Computed values

DFT-r2SCAN run on CaCdF4 (space group P4/mmm, tetragonal) finished: volume = 13 Å³ per atom
DFT-PBEsol run on Ag5In3Sb4 (space group Pmm2, orthorhombic) finished: volume = 23 Å³ per atom
DFT-r2SCAN run on Zr2WCo3 (space group R-3m) finished: volume = 15 Å³ per atom
r2SCAN+rVV10 run on NaCu2S2 (space group C2/m) finished: volume = 17 Å³ per atom
DFT-PBEsol run on L12 InPt3 (space group Pm-3m) finished: volume = 16 Å³ per atom [measured: volume = 15.86 Å³/atom (diffraction)]
DFT-PBEsol run on LiNCO (space group R3m, rhombohedral) finished: volume = 11 Å³ per atom
DFT-r2SCAN run on Be6AsP3 (space group C2) finished: volume = 14 Å³ per atom
r2SCAN+rVV10 run on brucite-type manganese dihydroxide finished: volume = 9 Å³ per atom [measured: volume = 8.20 Å³/atom (300 K, diffraction)]
r2SCAN+rVV10 run on BeAl2S4 (space group Fd-3m) finished: volume = 16 Å³ per atom
EAM (force field) run on Pt (platinum) (space group Fm-3m, cubic), external pressure of 10 GPa finished: volume = 15 Å³ per atom [measured: Pt (Fm-3m) at ambient pressure: volume = 15.08 Å³/atom (diffraction)]
MACE-MPA-0 (machine-learned potential) run on In2Ga2AsSb3 (space group Amm2, orthorhombic) finished: volume = 31 Å³ per atom
GFN1-xTB (tight binding) run on brookite TiO2 (space group Pbca), +0.5% biaxial strain in the (001) plane finished: volume = 10 Å³ per atom [measured: unstrained TiO2 (Pbca): volume = 10.72 Å³/atom (diffraction)]
r2SCAN+rVV10 run on Li2GeTcO5 (space group P4/nmm, tetragonal) finished: volume = 10 Å³ per atom
DFT-r2SCAN run on TlGd3O6 (space group C2/m, monoclinic) finished: volume = 14 Å³ per atom
DFT-r2SCAN run on PbTiSe2 (space group R-3m, rhombohedral) finished: volume = 25 Å³ per atom
r2SCAN+rVV10 run on Ba2La6O11 (space group R-3m, rhombohedral) finished: volume = 17 Å³ per atom
PBE+D3 run on B1 zinc monoselenide finished: volume = 19 Å³ per atom [measured: ZnSe (F-43m): volume = 22.76 Å³/atom (diffraction)]
DFT-PBEsol run on ScAg2In (space group Fm-3m) finished: volume = 19 Å³ per atom [measured: volume = 18.97 Å³/atom (diffraction)]
DFT-PBE run on NaGa2Ge2 (space group I4/mmm, tetragonal) finished: volume = 22 Å³ per atom
GFN1-xTB (tight binding) run on InGaAl2P4 (space group Pm, monoclinic), superlattice, 1/1 stacking finished: volume = 23 Å³ per atom
DFT-PBE run on Ce2TiN3 (space group Immm, orthorhombic) finished: volume = 14 Å³ per atom
optB86b-vdW run on Sn3O4 (tritin tetraoxide) (space group C2/m, monoclinic) finished: volume = 17 Å³ per atom
PET-OMat-S (machine-learned potential) run on hexagonal trilithium phosphide (space group P63/mmc, hexagonal), +0.5% biaxial strain parallel to (11-20) finished: volume = 15 Å³ per atom [measured: unstrained Li3P (P63/mmc): volume = 14.63 Å³/atom (167 K, diffraction)]
DFT (LDA) run on TiTaAl2 (space group P4/mmm) finished: volume = 16 Å³ per atom
DFT-r2SCAN run on Li2SiN2 (space group Pna21, orthorhombic) finished: volume = 9 Å³ per atom
AIREBO (force field) run on C (carbon) (space group Fd-3m, cubic), +2% biaxial strain parallel to (001) finished: volume = 6 Å³ per atom [measured: unstrained C (Fd-3m): volume = 5.67 Å³/atom (313 K, diffraction)]
MACE-MPA-0 (machine-learned potential) run on Li3Sb (trilithium antimonide) (space group Fm-3m, cubic), ε_[110] = -1.6%, uniaxial finished: volume = 17 Å³ per atom [measured: unstrained Li3Sb (Fm-3m): volume = 17.75 Å³/atom (diffraction)]
DFT-r2SCAN run on KLaGeSe4 (space group P21) finished: volume = 31 Å³ per atom
DFT-PBEsol run on CuAu-type ZrHg finished: volume = 20 Å³ per atom [measured: volume = 20.65 Å³/atom (diffraction)]
r2SCAN+rVV10 run on LuZnSi (space group P-6m2, hexagonal) finished: volume = 18 Å³ per atom
DFT-r2SCAN run on CeCoP (space group P63/mmc, hexagonal) finished: volume = 17 Å³ per atom
DFT-r2SCAN run on LiGaAl (space group I41/amd, tetragonal) finished: volume = 16 Å³ per atom